Calculated properties

When HoB6 (Pm-3m) is measured, the density is 5.52 g/cm³.
Task: estimate the DFT-r2SCAN result for HoB6 in Pm-3m.
Answer: E above hull 40 meV atom⁻¹, density of states at the Fermi energy 0.11 per eV per atom, bare Sommerfeld coefficient 1.82 mJ/(mol K²) and ρ_calc 5.63 g/cm^3

Task: estimate the r2SCAN+rVV10 result for amorphous Zn50Hf25Mg25 oxide (remark: a learned potential made the glass).
Answer: phonon entropy at room temperature 2.56 k_B per atom and ZPE 63.2 meV atom⁻¹

Task: estimate the PBEsol+DMFT at 600 K with a fixed double counting result for D019 Co3Pt in P63/mmc.
Answer: magnetic-ion contribution to the states at the poorer edge of the DMFT gap (0 if there is no gap or a wide band sets it) 0.00 % and electronic heat capacity coefficient by DMFT 75.2 mJ/(mol K²)

Task: estimate the DFT-r2SCAN result for MgSi23 in No. 223.
Answer: C_V at 50 K 70 J/(mol K), C_V at 100 K 199 J/(mol K), C_V at 200 K 396 J/(mol K), C_V at 298 K 487 J/(mol K), C_V at 600 K 566 J/(mol K) and C_V at 1000 K 588 J/(mol K)

Q: What does DFT-r2SCAN give for Na2ZrGe2O7 in No. 2?
A: The C_V at 50 K is 40 J/(mol K), the C_V at 100 K is 107 J/(mol K), the C_V at 200 K is 188 J/(mol K), the C_V at 298 K is 229 J/(mol K), the C_V at 600 K is 276 J/(mol K) and the C_V at 1000 K is 290 J/(mol K).

Task: estimate the DFT-r2SCAN result for W3BC in Cmcm.
Answer: E above hull 83 meV atom⁻¹, atomization energy per atom 7.69 eV per atom, density of states at the Fermi energy 0.37 per eV per atom, bare Sommerfeld coefficient 4.40 mJ/(mol K²), ρ_calc 16.39 g/cm^3 and formation energy per atom including spin-orbit coupling -0.123 eV per atom

Task: estimate the DFT-r2SCAN result for Pr3InO in No. 221.
Answer: E above hull 0.0 meV atom⁻¹, density of states at the Fermi energy 0.46 per eV per atom, bare Sommerfeld coefficient 5.45 mJ/(mol K²) and ρ_calc 7.27 g/cm^3

Q: What does DFT-r2SCAN give for Ni2AuSe3 in No. 164?
A: The E above hull is 59 meV atom⁻¹, the atomization energy per atom is 3.63 eV per atom, the density of states at the Fermi energy is 0.24 per eV per atom, the bare Sommerfeld coefficient is 3.42 mJ/(mol K²), the ρ_calc is 8.51 g/cm^3 and the formation energy per atom including spin-orbit coupling is -0.232 eV per atom.

Task: estimate the DFT-r2SCAN result for Ti2NbZn6 in No. 191.
Answer: E above hull 86 meV atom⁻¹, atomization energy per atom 2.92 eV per atom, density of states at the Fermi energy 0.56 per eV per atom, bare Sommerfeld coefficient 11.97 mJ/(mol K²) and ρ_calc 7.12 g/cm^3

Task: estimate the PET-OMAD-S (machine-learned potential) result for Mo3Ir in No. 223.
Answer: lowest optical phonon frequency at Γ (imaginary shown as negative) 89.46 cm^-1, mean coefficient of linear thermal expansion at room temperature 7.212 ppm/°C, mean Gruneisen parameter ⟨γ⟩ (300 K) 2.326, molar heat capacity at constant pressure and 300 K 96.24 J/(mol K) and absolute entropy at 298.15 K 139.44 J/(mol K)

Q: What does DFT-r2SCAN give for Y2Co5B2 in No. 63?
A: The E above hull is 71 meV atom⁻¹, the atomization energy per atom is 5.20 eV per atom, the density of states at the Fermi energy is 0.57 per eV per atom, the bare Sommerfeld coefficient is 12.15 mJ/(mol K²) and the ρ_calc is 7.41 g/cm^3.

Task: estimate the DFT-r2SCAN result for Pd13Tl9 in P-3m1.
Answer: E above hull 21 meV atom⁻¹, atomization energy per atom 3.52 eV per atom, density of states at the Fermi energy 0.30 per eV per atom, bare Sommerfeld coefficient 15.4 mJ/(mol K²), ρ_calc 13.18 g/cm^3 and formation energy per atom including spin-orbit coupling -0.255 eV per atom

When ZrO2 (phase not stated) at ambient pressure is measured, the standard entropy is 50.7 J/(mol K) (298 K).
Task: estimate the DFT-PBEsol result for t-zirconium dioxide (ZrO2) (at 10 GPa).
Answer: absolute entropy at 298.15 K 49.80 J/(mol K)

Measurements on PrRh2Si2 (I4/mmm) find a Sommerfeld coefficient of 18 mJ/(mol K²) (roughly, in the antiferromagnetic state, by relaxation calorimetry, on a single crystal).
Q: What does PBEsol+DMFT give for PrRh2Si2 in I4/mmm?
A: The electronic specific heat coefficient is 5.640 mJ/(mol K²).

Q: What does DFT-r2SCAN give for Y3Mg3CuAgAu in P-6?
A: The E above hull is 0.0 meV atom⁻¹, the atomization energy per atom is 3.49 eV per atom, the density of states at the Fermi energy is 0.72 per eV per atom, the bare Sommerfeld coefficient is 15.21 mJ/(mol K²), the ρ_calc is 5.80 g/cm^3 and the formation energy per atom including spin-orbit coupling is -0.428 eV per atom.

Q: What does r2SCAN, harmonic give for Fe2Co7Al2B8 in No. 119?
A: The DFT (r2SCAN) vibrational entropy at T = 298 K is 308 J/(mol K), the highest zone-centre mode frequency from r²SCAN, neglecting LO–TO splitting is 819 cm^-1, the largest-magnitude imaginary frequency in the r2SCAN phonon spectrum (shown as negative, 0 if none) is 0 cm^-1, the r2SCAN-calculated lowest optical vibrational frequency at Γ (minus sign for imaginary modes) is 80 cm^-1, the mean vibrational frequency from the r²SCAN functional is 395 cm^-1 and the r2SCAN zero-point vibrational energy is 73.5 meV atom⁻¹.

Task: estimate the DFT-r2SCAN result for ErNiGe in No. 62.
Answer: E above hull 0.0 meV atom⁻¹, density of states at the Fermi energy 0.51 per eV per atom, bare Sommerfeld coefficient 3.63 mJ/(mol K²) and ρ_calc 9.68 g/cm^3

Q: What does r2SCAN+U give for AgNiPuO6 in No. 163?
A: The E above hull is 220 meV atom⁻¹, the density of states at the Fermi energy is 0.13 per eV per atom, the bare Sommerfeld coefficient is 2.79 mJ/(mol K²), the ρ_calc is 7.76 g/cm^3 and the Fermi-level DOS including spin-orbit effects is 0.17 per eV per atom.

Q: What does PBEsol+DMFT give for Sc3MnAl3Si2 in No. 189 (remark: not the ground state)?
A: The electronic specific heat coefficient is 38.709 mJ/(mol K²).

Experiment gives Te (A8, P3121) at ambient pressure a linear thermal expansion coefficient of 27.2 10⁻⁶/K (in the basal plane). Experiment gives Te (P3121) at ambient pressure a linear thermal expansion coefficient of 17.2 10⁻⁶/K (mean, mostly over 0-100 C), a Grüneisen parameter of 1.28 (298 K) and a standard entropy of 49.221 J/(mol K) (298 K). Experiment gives Te (hexagonal, P3121) at ambient pressure a heat capacity of 25.1 J/(mol K) (298 K).
Task: estimate the DFT-r2SCAN result for tellurium (Te) in No. 152 (at 1 GPa).
Answer: lowest optical phonon frequency at Γ (imaginary shown as negative) 88.34 cm^-1, mean coefficient of linear thermal expansion at room temperature 19.33 ppm/°C, CTE perpendicular to c at room temperature 29.55 ppm/°C, mean Gruneisen parameter ⟨γ⟩ (300 K) 1.066, molar heat capacity at constant pressure and 300 K 24.96 J/(mol K) and absolute entropy at 298.15 K 49.12 J/(mol K)

Task: estimate the r2SCAN, quasi-harmonic to first order, at constant pressure, with the electrons' part, if any result for Ta3V3C in No. 227.
Answer: heat capacity at constant pressure at room temperature (r2SCAN) 156.1 J/(mol K)

Q: What does DFT-r2SCAN give for HfNbMoZn in No. 99?
A: The E above hull is 34 meV atom⁻¹, the atomization energy per atom is 5.13 eV per atom, the density of states at the Fermi energy is 0.78 per eV per atom, the bare Sommerfeld coefficient is 7.40 mJ/(mol K²), the ρ_calc is 10.42 g/cm^3 and the formation energy per atom including spin-orbit coupling is -0.162 eV per atom.

Task: estimate the r2SCAN, harmonic result for HgRh2S4 in Fd-3m.
Answer: upper-to-lower edge frequency ratio of the lowest phonon band gap (r2SCAN, 1 if no gap) 1.07, r2SCAN zero-point vibrational energy 44.6 meV atom⁻¹ and DFT (r2SCAN) vibrational entropy at T = 298 K 189.7 J/(mol K)

Q: What does PET-MAD, harmonic, on a structure that the potential relaxed and DFT didn't give for Ba2HfReN5 in No. 62?
A: The upper-to-lower edge frequency ratio of the lowest phonon band gap (machine-learning potential, 1 if no gap) is 1.22, the E_ZP (ML potential) is 62.4 meV atom⁻¹ and the vibrational entropy at 298 K from a machine-learning potential is 225.9 J/(mol K).